DFT results

A15 Mo3Si (Pm-3n) / r²SCAN / pressure derivative of the highest mode frequency 2.5 cm-1/GPa / mode Grüneisen parameter γ of the highest optical phonon 1.97 / minimum Grüneisen coefficient of vibrational modes with wavenumbers of at least 50 cm-1 1.5 / elastic bulk modulus 264 GPa
t-AlF3 / r²SCAN / pressure derivative of the highest mode frequency 9.0 cm-1/GPa / mode Grüneisen parameter γ of the highest optical phonon 1.36 / minimum Grüneisen coefficient of vibrational modes with wavenumbers of at least 50 cm-1 -14.8 / elastic bulk modulus 119 GPa [experimental value: AlF3 (R-3c): bulk modulus = 53.06 GPa (powder, 295 K, diamond-anvil X-ray diffraction)]
Nb8Cu2O21 (C2/m) / r²SCAN / pressure derivative of the highest mode frequency 4.0 cm-1/GPa / mode Grüneisen parameter γ of the highest optical phonon 1.00 / minimum Grüneisen coefficient of vibrational modes with wavenumbers of at least 50 cm-1 -3.7 / elastic bulk modulus 225 GPa
PtMgCa (Pnma) / r²SCAN / pressure derivative of the highest mode frequency 6.2 cm-1/GPa / mode Grüneisen parameter γ of the highest optical phonon 1.57 / minimum Grüneisen coefficient of vibrational modes with wavenumbers of at least 50 cm-1 1.0 / elastic bulk modulus 68 GPa
Ir4Ca3Ge4 (I-43m) / r²SCAN / pressure derivative of the highest mode frequency 5.6 cm-1/GPa / mode Grüneisen parameter γ of the highest optical phonon 2.40 / minimum Grüneisen coefficient of vibrational modes with wavenumbers of at least 50 cm-1 0.3 / elastic bulk modulus 132 GPa
Ni4HoP2 (P42/mnm) / r²SCAN / pressure derivative of the highest mode frequency 4.1 cm-1/GPa / mode Grüneisen parameter γ of the highest optical phonon 2.06 / minimum Grüneisen coefficient of vibrational modes with wavenumbers of at least 50 cm-1 1.34 / elastic bulk modulus 185 GPa
Cr2V2C3 (C2/m) / r²SCAN / pressure derivative of the highest mode frequency 5.1 cm-1/GPa / mode Grüneisen parameter γ of the highest optical phonon 1.37 / minimum Grüneisen coefficient of vibrational modes with wavenumbers of at least 50 cm-1 0.42 / elastic bulk modulus 197 GPa
Sc5YN6 (C2/m) / r²SCAN / pressure derivative of the highest mode frequency 3.6 cm-1/GPa / mode Grüneisen parameter γ of the highest optical phonon 1.12 / minimum Grüneisen coefficient of vibrational modes with wavenumbers of at least 50 cm-1 0.97 / elastic bulk modulus 202 GPa
itsiite (CaBa2Si4B2O14) / r²SCAN / pressure derivative of the highest mode frequency 5.3 cm-1/GPa / mode Grüneisen parameter γ of the highest optical phonon 0.44 / minimum Grüneisen coefficient of vibrational modes with wavenumbers of at least 50 cm-1 -2.6 / elastic bulk modulus 93 GPa
BeZnGe2N4 (I-4) / r²SCAN / pressure derivative of the highest mode frequency 4.4 cm-1/GPa / mode Grüneisen parameter γ of the highest optical phonon 1.13 / minimum Grüneisen coefficient of vibrational modes with wavenumbers of at least 50 cm-1 0.45 / elastic bulk modulus 197 GPa
KAsF6 (R-3) / r²SCAN / pressure derivative of the highest mode frequency 4.5 cm-1/GPa / mode Grüneisen parameter γ of the highest optical phonon 0.14 / minimum Grüneisen coefficient of vibrational modes with wavenumbers of at least 50 cm-1 -0.01 / elastic bulk modulus 21 GPa
TiNiO3 (R3c) / r²SCAN+U / pressure derivative of the highest mode frequency 3.3 cm-1/GPa / mode Grüneisen parameter γ of the highest optical phonon 0.84 / minimum Grüneisen coefficient of vibrational modes with wavenumbers of at least 50 cm-1 0.63 / elastic bulk modulus 198 GPa
YBO2Se (Cmc21) / r²SCAN / pressure derivative of the highest mode frequency 7.2 cm-1/GPa / mode Grüneisen parameter γ of the highest optical phonon 0.26 / minimum Grüneisen coefficient of vibrational modes with wavenumbers of at least 50 cm-1 -1.8 / elastic bulk modulus 53 GPa
Sn2BaO3 (C2/c) / r²SCAN / pressure derivative of the highest mode frequency -0.7 cm-1/GPa / mode Grüneisen parameter γ of the highest optical phonon -0.05 / minimum Grüneisen coefficient of vibrational modes with wavenumbers of at least 50 cm-1 -0.05 / elastic bulk modulus 42 GPa
SnMgAg2S4 (I-4) / r²SCAN / pressure derivative of the highest mode frequency 8.8 cm-1/GPa / mode Grüneisen parameter γ of the highest optical phonon 1.42 / minimum Grüneisen coefficient of vibrational modes with wavenumbers of at least 50 cm-1 0.1 / elastic bulk modulus 57 GPa
monoclinic MnSb2S4 (C2/m) / r²SCAN+rVV10 / pressure derivative of the highest mode frequency -6.0 cm-1/GPa / mode Grüneisen parameter γ of the highest optical phonon -0.44 / minimum Grüneisen coefficient of vibrational modes with wavenumbers of at least 50 cm-1 -0.54 / elastic bulk modulus 25 GPa